Computed values

Al<sub>3</sub>O<sub>6</sub>V (R-3, #148) by DFT-PBE => ρ<sub>calc</sub> 4.16 g cm⁻³, formation energy with respect to competing phases 24 meV/atom, cohesive energy per atom 6.22 eV/atom
beta-CSi, under uniaxial strain of +2% in the [110] direction, other dimensions fixed by DFT-PBE => calculated E<sub>g</sub> 1.23 eV [experiment: unstrained CSi (3C, F-43m): band gap 2.4 eV (300 K)]
Zr3Te2 (I4/mmm) by r²SCAN+rVV10 => spectral width of the hyperbolic region 0.00 eV, CIE 1976 a,b chroma 5, CIELAB lightness 69, a* (CIE 1976 L*a*b*) -2, colour coordinate b* -4, minimum plasma energy over polarizations 1.15 eV
CaSi2P2F2 (P3m1) by r²SCAN+rVV10 => modulus of elasticity in shear 33 GPa, elastic modulus 80 GPa
Ge<sub>2</sub>Rh<sub>2</sub>Sr<sub>3</sub> (I4/mmm, #139) by DFT (r2SCAN) => highest magnetic moment on any atom 0.09 Bohr magnetons, magnetisation μ<sub>0M</sub> 0.04 T, magnitude of the spin polarization at the Fermi level 19 %, energy by which FM order is favored over the best competing order 25 meV per magnetic atom
CuNi<sub>2</sub>O<sub>3</sub> (C2, #5) by r²SCAN+U => calculated direct gap E<sub>g</sub>^dir 1.07 eV
Br<sub>4</sub>Hg<sub>2</sub>O<sub>5</sub>Sb<sub>4</sub> (C2/c, #15) by DFT (r2SCAN) => ρ<sub>calc</sub> 5.44 g cm⁻³, formation energy with respect to competing phases 23 meV/atom, cohesive energy per atom 3.09 eV/atom
Sb<sub>3</sub>SeTi<sub>2</sub>Zr<sub>3</sub> (P6<sub>3</sub>/mcm, #193) by DFT (r2SCAN) => cell volume per atom 20.4 Å3/atom
SiTe<sub>6</sub>Zn<sub>4</sub> (P-42m, #111) by hybrid DFT (HSE06) => calculated E<sub>g</sub> 1.56 eV
KO<sub>2</sub>Pr (R-3m, #166) by DFT (r2SCAN) => ρ<sub>calc</sub> 4.86 g cm⁻³, formation energy with respect to competing phases -118 meV/atom
Ag<sub>3</sub>Sr (Pm-3m, #221) by DFT-PBEsol => density of states within about 0.4 eV of the Fermi energy 0.456 states/eV per atom, Voigt–Reuss–Hill shear modulus 10.15 GPa, Hill-averaged Young's modulus 28.62 GPa, highest Gamma-point phonon wavenumber of the calculated cell 151.5 cm⁻¹, Poisson's ratio (Hill) 0.410, polycrystalline longitudinal sound velocity 2.934 km/s
FeNi<sub>2</sub>Se<sub>4</sub> (I-42m, #121) by DFT (r2SCAN) (remark: the magnetic order is undecided) => highest magnetic moment on any atom 2.74 Bohr magnetons, magnetisation μ<sub>0M</sub> 0.00 T, magnitude of the spin polarization at the Fermi level 0.0 %, energy by which FM order is favored over the best competing order -3 meV per magnetic atom
ordered AlP<sub>0.25</sub>As<sub>0.25</sub>Sb<sub>0.5</sub> (I-42m, #121) by PET-OMat-S+D3(BJ) (machine-learned potential) => softest optical mode frequency at q = 0 (negative if unstable) 78.19 cm⁻¹, directionally averaged lattice thermal conductivity κ<sub>L</sub> at 300 K 29.61 W/(m K), 300 K lattice thermal conductivity (LTC) transverse to the c axis 31.78 W/(m K), lattice thermal conductivity κ<sub>L</sub> along c at 300 K 25.25 W/(m K), mean κ<sub>lat</sub> of the monoisotopic crystal at T = 300 K 30.14 W/(m K)
Cl<sub>2</sub>Pb (Fm-3m, #225) by r²SCAN+rVV10 => ρ<sub>calc</sub> 5.48 g cm⁻³, formation energy with respect to competing phases 34 meV/atom, cohesive energy per atom 3.34 eV/atom [experiment: Cl2Pb (Pnma): cohesive energy 797.8 kJ/mol, or 2.756 eV per atom (standard enthalpy of atomisation at 298 K); Cl2Pb (cotunnite, Pnma): density 5.906 g/cm³ (X-ray)]
Cl<sub>15</sub>Eu<sub>8</sub>F (P2<sub>1</sub>/m, #11) by r²SCAN+rVV10 => ρ<sub>calc</sub> 5.15 g cm⁻³, formation energy with respect to competing phases 13 meV/atom, cohesive energy per atom 4.57 eV/atom
3R-CaSi2 (R-3m) by MACE-MPA-0 (machine-learned potential) => formation energy per atom -0.41 eV/atom [experiment: CaSi2 (C12, R-3m): formation enthalpy -151 kJ/mol (298 K)]
KSrCl3 (Cmcm) by r²SCAN+rVV10 => magnetic moment per atom 0.00 μB/atom
PdS2 (P-3m1) by vdW-DF-cx => formation energy per atom -0.28 eV/atom [experiment: PdS2 (Pbca): formation enthalpy -81.2 kJ/mol (298 K)]
LiSbP2Se6 (P21) by DFT (r2SCAN) (remark: without LO-TO splitting) => highest Γ-point phonon frequency 519 cm⁻¹
CuNaTe (F-43m, #216) by r²SCAN+rVV10 => ρ<sub>calc</sub> 5.57 g cm⁻³, formation energy with respect to competing phases 101 meV/atom, cohesive energy per atom 3.09 eV/atom
Ir<sub>5</sub>PTa (P4/mmm, #123) by DFT (r2SCAN) => cell volume per atom 14.6 Å3/atom
ordered PtGe<sub>0.25</sub>Si<sub>0.75</sub> (Pm, #6) by DFT-PBE => cell volume per atom 15.8 Å3/atom
CN<sub>3</sub>Ti<sub>4</sub> (P4/mmm, #123) by DFT-PBEsol => elastic stiffness constant C<sub>33</sub> 627.7 GPa, elastic stiffness constant C<sub>44</sub> 185.0 GPa, Poisson's ratio (Hill) 0.212, polycrystalline longitudinal sound velocity 10.27 km/s, isotropic aggregate V<sub>S</sub> 6.207 km/s, θ<sub>D</sub> from elastic constants 966.8 K
Cs<sub>2</sub>LaLiSb<sub>2</sub> (Ibam, #72) by DFT (r2SCAN) => ρ<sub>calc</sub> 4.23 g cm⁻³, cohesive energy per atom 2.87 eV/atom
InP, biaxial ε<sub>∥</sub> = +2%, (110) plane by GFN1-xTB (tight binding) => strain energy 7.379 meV/atom, mean in-plane stress σ<sub>∥</sub> (positive = tensile) 2.213 GPa
BaCu2S2 (I4/mmm), element: Cu by r²SCAN+rVV10, harmonic => r2SCAN frequency of the lowest optical mode at Γ (negative values denote imaginary frequencies) 77 cm⁻¹, highest Γ-point phonon frequency without LO-TO splitting (r2SCAN) 303 cm⁻¹, lowest phonon frequency at cell-doubling wave vectors from r2SCAN (negative values denote imaginary modes) 54 cm⁻¹, r²SCAN minimum phonon frequency (negative if imaginary, otherwise set to 0) 0 cm⁻¹, r²SCAN maximum phonon frequency ω<sub>max</sub> 303 cm⁻¹, avg. phonon freq. (DFT, r2SCAN) 147 cm⁻¹
anatase O<sub>2</sub>Ti, external pressure of 3 GPa by GFN1-xTB (tight binding) => cell volume per atom 9.9 Å3/atom [experiment: O2Ti (I41/amd) at ambient pressure: volume 11.17 Å³/atom (diffraction)]
BiCaF<sub>7</sub> (Cmcm, #63) by DFT (r2SCAN) => calculated direct gap E<sub>g</sub>^dir 2.95 eV
BiIn<sub>2</sub> (Fm-3m, #225), constrained to the AuIn<sub>2</sub> lattice by DFT-PBEsol => mean nearest-neighbor separation 2.834 Å, average Bi-site bond length (8 nearest neighbors) 2.834 Å
AlInN2 (R-3m), on the lattice of ScInN2 by revPBE => calculated E<sub>g</sub>^dir 0.800 eV [experiment: Al0.5In0.5N (alloy, wurtzite, P63mc): optical gap 2.56 eV (film, sputtered on sapphire, degenerate n-type 10^20-10^21 cm-3, Burstein-Moss shifted)]
Ni<sub>12</sub>P<sub>7</sub>Zr<sub>2</sub> (P-6, #174) by DFT (r2SCAN) => spectral width of the hyperbolic region 0.00 eV, CIE 1976 a,b chroma 4, CIELAB lightness 73, a* (CIE 1976 L*a*b*) 1, colour coordinate b* 4, minimum plasma energy over polarizations 1.33 eV
Be<sub>2</sub>N<sub>3</sub>P (Imm2, #44) by DFT (r2SCAN) => magnetic moment per atom 0.00 μB/atom